Calculated properties

rhombohedral calcium yttrium manganese sulfide (Ca<sub>3</sub>Y<sub>3</sub>MnS<sub>8</sub>) (space group #166) | r2SCAN | atomic volume 23 Å^3/atom
tetragonal SrAu<sub>2</sub>InGa intermetallic (space group #119) | r2SCAN | atomic volume 23 Å^3/atom
tetragonal Pb<sub>5</sub>MgSe<sub>3</sub>S<sub>3</sub> (space group #123) | HSE06 | atomic volume 27 Å^3/atom
ramsdellite TiO2 (space group Pnma) | HSE06 | atomic volume 11 Å^3/atom [measured: volume 11.43 Å³/atom (diffraction)]
tetragonal yttrium antimonide (Y<sub>2</sub>Sb) (space group #129) | r2SCAN+rVV10 | atomic volume 28 Å^3/atom
monoclinic vanadium rhenium germanide (V<sub>8</sub>ReGe) (space group #10) | PBEsol | atomic volume 13 Å^3/atom
Sr2Ag3AuZn4 (space group P-4m2) | r2SCAN | atomic volume 22 Å^3/atom
monoclinic Ni<sub>3</sub>Sn<sub>4</sub> intermetallic (space group #12), uniaxial strain ε = -3.6% along [100] | r2SCAN | atomic volume 17 Å^3/atom [measured: unstrained Ni3Sn4 (C2/m): volume 17.86 Å³/atom (diffraction)]
orthorhombic barium vanadium oxide (BaV<sub>2</sub>O<sub>6</sub>) (space group #21) | r2SCAN | atomic volume 16 Å^3/atom
CaZrTi2O7 (space group C2) | r2SCAN | atomic volume 14 Å^3/atom
Sn5Ge2Si3 (space group R3m) | LDA | atomic volume 26 Å^3/atom
tetragonal NiScON (space group #123) | r2SCAN | atomic volume 10 Å^3/atom